rhombohedral Ba₂Mg₂Al₁₅ (R-3m, No. 166) was studied in r2SCAN, where its size of the Mg NMR quadrupolar coupling C_Q equals 1.05 MHz and its maximum magnesium nuclear quadrupole resonance (NQR) frequency equals 0.314 MHz.

Hole transport in orthorhombic calcium gallate (Ama2, No. 40) was studied in r2SCAN+SOC, where its Seebeck coefficient α for a doping density of 1e+18/cm³ at 900 K equals 721 uV/K, its Seebeck coefficient α for a doping density of 1e+19/cm³ at 900 K equals 523 uV/K, its Seebeck coefficient α for a doping density of 1e+20/cm³ at 900 K equals 327 uV/K and its Seebeck coefficient α for a doping density of 1e+21/cm³ at 900 K equals 150 uV/K.

Within PBEsol, monoclinic Sc₂LaBiO₆ (Cc, No. 9) is found to have a polycrystalline shear wave velocity of 3.092 km/s and a Θ_D (elastic) of 431.1 K.

tetragonal Fe₂Pt₃Zn (P4/mmm, No. 123) was studied in r2SCAN, where its density of states at the Fermi energy equals 0.46 per eV per atom.

Within r2SCAN+U+rVV10 shifted to the HSE06 gap, trigonal CsGeVCl₆ (P312, No. 149) is found to have a calculated offset of the absorption onset above the band gap of 0.00 eV, an optical absorption edge at 10 μm⁻¹ (direct transitions only) of 2.01 eV, a coefficient of direct absorption for 589 nm light of 21 per μm and a maximum theoretical PV efficiency for a 0.5-micrometer-thick absorber (direct absorption only) of 17.8 %.

tetragonal GaSiO₃ (I4₁/a, No. 88) (temperature: 300) was studied in Boltzmann equation in PET-MAD, on a structure that the potential relaxed and DFT didn't, where its average phonon thermal conductivity at 300 K from Boltzmann transport with an ML potential equals 0.938 W/mK, its κ_ph at 300 K along the most thermally conductive direction, from the BTE using a machine learning potential (MLP) equals 0.98 W/mK, its κ_L along the lowest-κ direction at 300 K (MLIP, BTE) equals 0.92 W/mK, its max/min LTC anisotropy at 300 K (MLIP-BTE) equals 1.07, its mean phonon thermal conductivity κ_ph at 300 K for isotopically pure material (Boltzmann transport, machine-learned force field) equals 0.94 W/mK and its average phonon broadening relative to mode frequency at 300 K from the BTE with a machine-learning force field equals 5.13 %.

Within DD-RSH-CAM with spin-orbit coupling, LuGeSe3 (P-31m) is found to have a calculated band gap of 2.15 eV.

Li2SrCaBi2 (P-3m1) was studied in r2SCAN+SOC, where its valence-band spin-splitting energy equals 0.00 meV, its k-linear spin-splitting coefficient of the valence band equals 0.00 eV Å, its conduction-band spin splitting equals 0.00 meV and its conduction-band spin-splitting coefficient α equals 0.00 eV Å.

monoclinic In₂SbSe₅ (Pm, No. 6) was studied in r2SCAN+rVV10, where its theoretical density equals 5.57 g/cm3, its formation energy ΔE_cp relative to the most competing phases equals 34 meV per atom, its cohesive energy E_c equals 3.18 eV/atom and its density of states at the Fermi level equals 0.07 per eV per atom.

monoclinic Hf₄Co₂In₄Sn (P2/m, No. 10) was studied in r2SCAN+SOC, where its magnetic anisotropy constant K equals 0.11 MJ/m³ and its magnetic anisotropy ΔE equals 0.074 meV per magnetic atom.

Within r2SCAN, orthorhombic SrIr₂Al₅ (Immm, No. 71) is found to have a modulus of rigidity of 44.6 GPa, a modulus of elasticity of 109 GPa, a transverse contraction ratio of 0.22, a theoretical density of 6.63 g/cm3, a B of 61.6 GPa and a universal elastic anisotropy (A_U) of 0.43.

Within r2SCAN+rVV10, amorphous In56W17Al15Si12 oxide (remark: a learned potential made the glass) is found to have a harmonic vibrational heat capacity per unit mass at 100 K of 0.170 J/g·K, a harmonic vibrational heat capacity per unit mass at 150 K of 0.246 J/g·K, a harmonic vibrational heat capacity per unit mass at 200 K of 0.306 J/g·K, a harmonic vibrational heat capacity per unit mass at 250 K of 0.352 J/g·K, a harmonic vibrational heat capacity per unit mass at 300 K of 0.387 J/g·K and a harmonic vibrational heat capacity per unit mass at 400 K of 0.435 J/g·K.

Within r2SCAN+rVV10, AgBSe2 (P-1) is found to have a convex hull distance ΔE_hull of 126 meV per atom, a cohesive energy E_c of 3.76 eV/atom and a theoretical density of 4.98 g/cm3.

Within r2SCAN, monoclinic Hf₂Ta₄C₃As₃ (C2/c, No. 15) is found to have a density of states at the Fermi energy of 0.22 per eV per atom.

K3DyY2O6 (C2/m) was studied in r2SCAN shifted to the HSE06 gap, where its index of refraction at 589 nm for light polarized perpendicular to the ab-plane equals 1.78, its refractive index n along [010] at λ = 589 nm equals 1.85 and its refractive index at 589 nm for light polarized along a equals 1.85.

cubic Ba₂CePtO₆ (Fm-3m, No. 225) was studied in HSE06, where its calculated smallest direct band-gap energy E_g,dir equals 3.23 eV, its calculated band gap including spin-orbit coupling equals 2.97 eV and its calculated min. direct gap (incl. SOC) equals 2.99 eV.

The (101) face of tetragonal MgCoB (P4/nmm, No. 129) (film thickness 11.9 Å) was studied in r2SCAN, where its DOS near E_F (about ±0.2 eV) equals 0.392 states/eV per atom.

Sr2Cr3As2O2 (I4/mmm) was studied in r2SCAN+SOC, where its magnetic anisotropy constant K equals 0.54 MJ/m³ and its magnetic anisotropy ΔE equals 0.17 meV per magnetic atom.

Within r2SCAN, a neutral Ca vacancy (8-fold site) in Ca3MgAg2 (P4/mmm) (24-atom cell) is found to have an average displacement of first-nearest-neighbor atoms away from the defect site of -0.040 angstrom and a greatest distance moved by any host atom of 2.505 angstrom.

Within HSE06, Rb4Fe2S5 (P-1) is found to have a high-frequency relative permittivity of 3.96, a refr. index of 1.99, an optical anisotropy Δn of 0.294, an electronic zero-frequency reflectivity R(0) of 0.110 and an α_e of 36.8 Å³ per formula unit.

tetragonal Ag₁₂Zn₃Sn (P4/mmm, No. 123) was studied in r2SCAN, where its enthalpy of formation equals 0.01 eV/atom.

Within r2SCAN+rVV10 with HSE06 band edges, the Mo (110)/Sr-terminated SrZrO₃ (101) interface is found to have an n-type barrier height of 1.18 eV.

Experiment gives SbF3 (Ama2) a refractive index of 1.587 (powder, at 589 nm, least principal value, grain immersion in white light). tetragonal antimony(III) fluoride (P4/nmm, No. 129) was studied in r2SCAN shifted to the HSE06 gap+SOC, where its long-wavelength index of refraction equals 1.58, its high-frequency relative permittivity equals 2.50, its index of refraction n for 589 nm light equals 1.62, its long-wavelength refractive-index anisotropy equals 0.139, its double refraction for 589 nm light equals 0.164 and its Abbe number (ν_d) equals 21.

Within r2SCAN+rVV10, Sb4Se3SI4 (Pm) is found to have a Sb–S nearest-neighbor distance of 2.49 angstrom, a Sb–Se nearest-neighbor distance of 2.61 angstrom and a Sb–I nearest-neighbor distance of 3.13 angstrom.